DFT results

Q: What does the study of a defect (r2SCAN, against HSE06's band edges) give for a N substitutional on O in monoclinic Ba2Ag2O3 (C2/m, No. 12)?
A: The E_form (mid-gap Fermi level, growth conditions favoring the defect) is 3.89 eV and the classical capture barrier height in the configuration coordinate diagram is 1.31 eV.

Task: estimate the PET-MAD-S 1.6 (machine-learned potential) result for NiAs-type PtSb.
Answer: frequency of the lowest Γ-point optical mode (negative values denote imaginary frequencies) 50.34 cm^-1

Q: What does HSE06+D3 give for monoclinic PbSnI4 (C2/m, No. 12)?
A: The calculated direct band gap is 2.47 eV, the calculated band gap in the presence of spin-orbit coupling is 1.91 eV, the density is 5.79 g/cm3 and the energy relative to competing phases is 7 meV per atom.

Task: estimate the DFT-PBE result for a 2D form of MoTe2 (bilayer, one layer rotated by 180°, Te at the hollow site).
Answer: ionisation energy 4.8 eV

Q: What does DFT-PBE give for rhombohedral CsPt2Se3 (R-3m, No. 166)?
A: The mean atomic volume is 30 Å³/atom.

Task: estimate the DFT-r2SCAN result for tetragonal K3BaMgSn (P4/nmm, No. 129).
Answer: density 2.03 g/cm3 and cohesive energy per atom 1.91 eV atom⁻¹

Q: What does HSEsol give for trigonal NaAg3Te2 (P-3m1, No. 164)?
A: The magnetic moment per atom is 0.0 Bohr magnetons per atom.

Q: What does PET-OMat-S+D3(BJ) (machine-learned potential) give for 2H-SnS2 (4.5 GPa)?
A: The frequency of the lowest Γ-point optical mode (negative values denote imaginary frequencies) is 217.0 cm^-1.

Task: estimate the DFT-r2SCAN result for EuOs2Ge2 (I4/mmm).
Answer: density 12.20 g/cm3, energy relative to competing phases 26 meV per atom, cohesive energy per atom 5.57 eV atom⁻¹ and total density of states (TDOS) at E_F 0.87 per eV per atom

Task: estimate the r2SCAN+rVV10 result for BeCdSiP4 (I-4).
Answer: formation energy from the elements -0.1 eV atom⁻¹

Task: estimate the DFT-PBEsol result for W3Mo2 (R-3m).
Answer: out-of-plane (c-axis) ρλ product 7.353 10⁻¹⁶ Ω m²

Task: estimate the PBEsol on HSE06 bands + spin-orbit coupling result for trigonal B2NP (P3m1, No. 156) ([11-20]–[1-100] shear strain: +3.6%).
Answer: Tr(μ_h)/3 at T = 300 K 547.3 cm²/(V s)

Task: estimate the DFT-r2SCAN result for orthorhombic Sc2Al3Si (Amm2, No. 38).
Answer: formation energy from the elements -0.4 eV atom⁻¹

Experiment gives unstrained ZnO (P63mc) an electron mass of 0.24 mₑ.
Task: estimate the DFT-PBEsol result for wurtzite ZnO (P63mc) (+1.2% biaxial strain in the (0001) plane).
Answer: electron effective mass m* 0.13 mₑ

When BeTe (F-43m) is measured, the hole mobility is 20 cm²/(V s) (zincblende, 298 K).
Q: What does PBEsol on HSE06 bands + spin-orbit coupling give for cubic BeTe (F-43m, No. 216)?
A: The 300 K electron mobility averaged over x, y and z is 447.8 cm²/(V s) and the Tr(μ_h)/3 at T = 300 K is 611.7 cm²/(V s).

Task: estimate the DFT-PBE result for monoclinic CsSnCl3 (P21/c, No. 14).
Answer: magnetic moment per atom 0.0 Bohr magnetons per atom

Task: estimate the r2SCAN+U result for monoclinic NiGaVO5 (C2/c, No. 15).
Answer: energy relative to competing phases 44 meV per atom

Q: What does r2SCAN+D4 give for rhombohedral Au3TeBr (R3m, No. 160)?
A: The mean atomic volume is 28 Å³/atom.

Task: estimate the EAM (force field) result for TiWCo6 (P-6m2).
Answer: frequency of the lowest Γ-point optical mode (negative values denote imaginary frequencies) 55.25 cm^-1

Q: What does PET-MAD-S 1.6 (machine-learned potential) give for Cs2CdHgBr6 (P-3m1) (remark: doubtful: the cell and its end members may not have kept one structure)?
A: The E_mix (ref. CsCdBr3 and CsHgBr3, both P63/mmc) is 0.027 meV per atom.

Task: estimate the r2SCAN+rVV10 result for orthorhombic LaAgGa2 (Cmcm, No. 63) (ISPIN = 1).
Answer: shear modulus of elasticity 34.7 GPa and modulus of elasticity 91.1 GPa

Q: What does PET-OMAD-S (machine-learned potential) give for fluorite-type PtSn2 (remark: without LO-TO splitting)?
A: The maximum zone-center phonon frequency (no LO-TO splitting) is 142 cm^-1.

Task: estimate the r2SCAN+rVV10 result for tetragonal K3Sr2As3 (I-42m, No. 121).
Answer: density 3.38 g/cm3, energy relative to competing phases 70 meV per atom and cohesive energy per atom 2.82 eV atom⁻¹

Task: estimate the DFT-r2SCAN result for trigonal ScYAlN3 (P3m1, No. 156).
Answer: elastic stiffness c13 93.44 GPa, elastic stiffness c33 450.4 GPa, elastic stiffness c44 127.3 GPa, ν (Hill average) 0.252, longitudinal wave speed c_L in a polycrystal 8.655 km s⁻¹ and isotropic aggregate V_S 4.986 km s⁻¹